Calculated properties

We ran HSE06 on the (10-10) facet of sodium manganese telluride Na6MnTe4 in P63mc (Na termination above 2 Na, from the bulk band edges) and found that its surface electron affinity is 1.5 eV.
When YZn2 in Imma is calculated with r2SCAN, the width of hyperbolic range is 0.00 eV and the mean interband ε2 from 800 to 2500 nm is 38.
When the praseodymium thorium sulfide Pr2ThS5 in Pnma is calculated with r2SCAN, the electron Frohlich coupling is 1.35, the electron polaron binding is 49 meV, the electron polaron mass is 0.82 m_e, the hole Frohlich coupling is 1.53, the hole polaron binding is 55 meV and the mean longitudinal polar phonon is 35 meV.
We ran HSE06 on the lutetium indium bromide LuInBr6 in C2 and found that its calculated band gap is 3.8 eV.
When antisite tellurium on the mercury sublattice (Te_{Hg}) in mercury zinc telluride Hg2ZnTe3 in Cc (site 4a at 0 0.08 0) is calculated with r²SCAN+rVV10 with HSE06 band edges, the zero phonon line (electron capture at charge +1) is 0.39 eV, the relaxation energy (electron capture at charge +1) is 0.36 eV, the mean phonon energy (electron capture at charge +1) is 12 meV and the classical barrier to nonradiative capture (electron capture at charge +1) is 0.00 eV.
When the indium sulfide InS in Pnnm (+0.5% biaxial strain in the (001) plane) is calculated with PBEsol+D3 (remark: doubtful: it relaxed to a cell whose proportions differ from the given one's by over 8%), the energy relative to the unstrained cell is 0.365 meV/atom and the mean in-plane stress, positive in tension is 0.511 GPa.
We ran r²SCAN+rVV10 on K3Pm3NpS8 in R-3m and found that its field gradient Vzz (K) is -1.50 ×10²¹ V/m², its field gradient's asymmetry (K) is 0.19, its quadrupole coupling size (K) is 2.19 MHz and its highest NQR line (K) is 1.10 MHz.
We ran r2SCAN on the hafnium vanadium aluminum nitride HfVAl2N2 in Amm2 and found that its formation energy is -0.6 eV per atom.
When ScMgZn2 in Fm-3m is calculated with r2SCAN, the electrons per atom (filled shells, Sc 3d) is 2.5, the band centre from the Fermi level (filled shells, Sc 3d) is -1.80 eV, the electrons per atom (filled shells, Zn 3d) is 10 and the band centre from the Fermi level (filled shells, Zn 3d) is -7.58 eV.
We ran r²SCAN+U on the cesium cerium tin bromide CsCeSn2Br8 in P-1 and found that its mean electron effective mass is 25.00 electron masses.
Measurements on SnS (Pnma) find a smallest direct gap of 1.3 eV (orthorhombic) and a band gap of 1.16 eV (orthorhombic (GeS-type, Pnma), single crystal, 20 K, x-polarised optical absorption). When α-SnS is calculated with HSE06, the calculated least direct gap is 1.38 eV, the calculated band gap with spin-orbit coupling is 0.66 eV and the calculated least direct gap with spin-orbit coupling is 1.33 eV.
We ran r²SCAN+D3(BJ) on the cesium lutetium telluride CsLuTe2 in R-3m and found that its hole mass (harmonic mean over directions) is 0.337 m_e.
We ran r²SCAN with HSE06 band edges on As on Se's site in BiCoSe in P213 (in the growth that favours it most) and found that its formation energy with Fermi level at valence band top (charge 0) is 0.87 eV and its formation energy with Fermi level at valence band top (charge -1) is 0.88 eV.
In the lab, TaYON2 (alloy, Pnma) shows a band gap of 2.1 eV (diffuse reflectance). When TaYON2 in P1 is calculated with HSE06, the calculated least direct gap is 2.94 eV, the calculated band gap with spin-orbit coupling is 2.86 eV and the calculated least direct gap with spin-orbit coupling is 2.90 eV.
We ran r2SCAN on AgCrHfS4 in Imma and found that its electron mass (along b) is 0.36 m_e, its electron mass (along a) is 0.62 m_e and its electron mass (along c) is 1.6 m_e.
When p-type carriers in antiperovskite BiMg3N is calculated with r²SCAN + spin-orbit coupling (remark: The undoped crystal's own electrons and holes change the coefficient by 10 μV/K or more up to 10¹⁸ per cm³ at 900 K, and the second set's often at heavier doping and lower temperature too. Those values hang on the gap, and on giving electrons and holes the same relaxation time. r2SCAN usually makes a gap too narrow. HSE06 gives these bands a gap of 0.80 eV), the Seebeck coefficient at 300 K (doping 1e+18 per cm³) is 385 μV/K, the Seebeck coefficient at 300 K (doping 1e+19 per cm³) is 196 μV/K and the Seebeck coefficient at 300 K (doping 1e+20 per cm³) is 64 μV/K.